Calculated properties

Within r²SCAN+U, Cr2Li5O10V3 (P-1, triclinic) is found to have a max. atomic-sphere spin moment m_s of 2.34 μ_B.
Within r²SCAN, Fe2Sn (Pnma) is found to have a Sn magnetic moment of -0.07 μ_B.
AuSbAs (P3m1) was studied in r²SCAN, where its cell volume per atom equals 22 Å³ per atom.
Within r²SCAN+rVV10, K(110) deposited on LaAlO3(11−20) is found to have an interfacial separation of 2.57 Å.
The (01-12) surface of MgZrO3 (R3c) was studied in r²SCAN (remark: may be polar), where its surface energy per unit area equals 1.9 J m-2.
Within r²SCAN, IrMgRuSn (F-43m, cubic) is found to have a length of lattice vector a of 6.288 Å, a crystallographic density D_x of 11.66 g cm⁻³ and an average nearest-neighbor distance ⟨d_NN⟩ of 2.723 Å.
Within r²SCAN+rVV10, ZrTe(11-20) grown on hexagonal ZnS(0001)A [4H polytype] is found to have a minimum interfacial distance of 2.44 Å and a potential step due to the interface dipole of -1.31 eV.
Within r²SCAN+rVV10, CdSn2F6·6H2O (P-1, triclinic) is found to have a number of electrons in occupied 2p states per O atom of 5.1, a DOS-weighted average of E − E_VBM over occupied O 2p states of -4.29 eV, a number of electrons in occupied 1s states per H atom of 0.3, a DOS-weighted average of E − E_VBM over occupied H 1s states of -7.43 eV, a number of electrons in occupied 2p states per F atom of 5.6 and a DOS-weighted average of E − E_VBM over occupied F 2p states of -3.53 eV.
Within r²SCAN, GeIr2Sr2 (C2/c, monoclinic) is found to have a bare plasma frequency ω_pl of 1.77 eV, a root-mean-square Fermi velocity of 3.70 ×10⁵ m/s, a ρ_0λ product of 63.7 ×10⁻¹⁶ Ω m², a lowest plasma frequency ω_p of 1.11 eV, a largest principal value of ω_p of 2.55 eV and an electrical resistivity times electron mean free path (ρ·λ) for transport along the best axis of 33.6 ×10⁻¹⁶ Ω m².
C36H30Cl6Te3 (R-3, rhombohedral) was studied in r²SCAN+rVV10, where its Bader volume averaged over C sites equals 11.7 Å³, its Bader volume averaged over H sites equals 6.6 Å³, its Bader volume averaged over Te sites equals 22.5 Å³ and its Bader volume averaged over Cl sites equals 33.3 Å³.
Within r²SCAN, Cs2RbCa2VMo2O12 (C2/c) is found to have a cell volume per atom of 19 Å³ per atom.
Within PBEsol+DMFT at 600 K with a fixed double counting, paramagnetic, Mn2Fe3Al (Cmmm) (double counting: fixed, bands: pbesol, kelvin: 600) is found to have a paramagnetic DMFT band gap of 0.0 eV, a long-lived local magnetic moment (DMFT) of 2.52 μ_B and a largest equal-time local moment along one axis in DMFT of 3.03 μ_B.
Within r²SCAN, a (10-10) slab of strontium borophosphate (SrBPO5) (P3121, trigonal) (terminated by O (out of SrPO), with O, SrP (out of SrPO) and O beneath) is found to have a surface energy per unit area of 0.7 J m-2.
As3Cd4K (R-3m, rhombohedral) was studied in r²SCAN+rVV10, where its Δa/a (%) per 1% ΔV/V equals 0.23 and its axial strain ε_c (%) at a volume strain of 1% equals 0.55.
In experiments on U3Si (I4/mcm), the bulk modulus is 101.8 GPa. Within r²SCAN, triuranium silicide (U3Si) (C2/m, monoclinic) is found to have a bulk modulus K of 127 GPa.
Within r²SCAN, Cs2AgI (Fm-3m) is found to have a bulk modulus K of 10 GPa.